Laboratory data

Measurements on C12H6F3OS (Cmce, Z = 8, 293 K, diffraction) yield a conventional cell volume of 2109 Å³.
Measurements on MnH4C2O6 (C2/c, Z = 4, 296 K, diffraction) yield a conventional cell volume of 519.7 Å³.